Band gap: calculated and measured

triclinic BiTaO4. Calculations give 4.50 eV with GW (G0W0 from r2SCAN), 3.38 eV with r2SCAN+D3(BJ)-ATM, 3.29 eV with r2SCAN+rVV10, 4.20 eV with DFT-HSE06, 2.86 eV with DFT (LDA), 3.39 eV with DFT-r2SCAN, 2.85 eV with DFT-PBEsol and 2.89 eV with vdW-DF3-opt1. Measurements give 2.77 eV (powder, UV-visible diffuse reflectance).

Ce2Re3Si5 (P4/mnc). Calculations give 0.00 eV with DFT-r2SCAN. Measurements give 0 eV (a metal, no gap).

FeNb2O6 (Pbcn). Calculations give 2.00 eV with DFT-HSE06, 0.33 eV with DFT-r2SCAN and 1.90 eV with r2SCAN+U. Experiment gives 2.08 eV (optical gap, columbite, Fe2+ to Nb5+ charge-transfer transition).

RbGeCl3 (P21/m). Calculations give 3.61 eV with PBE+D3(BJ), 3.48 eV with DFT (LDA), 4.62 eV with DFT-HSE06, 3.50 eV with DFT-PBEsol, 3.60 eV with DFT-PBE, 3.91 eV with MS2, 6.11 eV with DD-RSH-CAM with spin-orbit coupling and 4.08 eV with DFT-r2SCAN. Measurements give 3.9 eV (optical gap, powder, UV-visible absorption edge).

AgCrSe2 (R3m). Calculations give 0.35 eV with DFT-PBE, 1.25 eV with DFT-HSE06, 1.56 eV with PBE0, 0.21 eV with DFT (LDA), 0.83 eV with DFT-r2SCAN, 0.20 eV with PBE+rVV10L+U, 1.41 eV with GW (G0W0 from r2SCAN) and 0.27 eV with DFT-PBEsol. In the lab it is 0.5 eV (ordered layered phase, single crystal, optical conductivity from reflectivity).

U3Rh3Sb4 (I-43d). Calculations give 0.00 eV with DFT-PBE, 0.00 eV with DFT-r2SCAN and 0.00 eV with DFT-HSE06. In the lab it is 0 eV (metallic, no gap).

ZB InAs. Calculations give 0.42 eV with DFT-HSE06, 0.00 eV with DFT (LDA), 0.60 eV with mBJ, 0.08 eV with DFT-r2SCAN, 0.51 eV with GW (G0W0 from HSE06), 0.00 eV with DFT-PBEsol, 0.75 eV with PBE0 and 0.00 eV with optB86b-vdW. Experiment gives 0.36 eV (cubic, 300 K) and 0.35 eV (bulk).

β-MnO2 (P42/mnm). Calculations give 0.34 eV with DFT-PBE, 0.28 eV with r2SCAN+SOC, 0.38 eV with DFT-r2SCAN, 0.00 eV with BEEF-vdW, 2.53 eV with HISS, 0.00 eV with DFT-PBEsol, 0.00 eV with DFT (LDA) and 2.15 eV with DFT-HSE06. Experiment gives 0.26 eV (powder) and 0.25 eV (pyrolusite).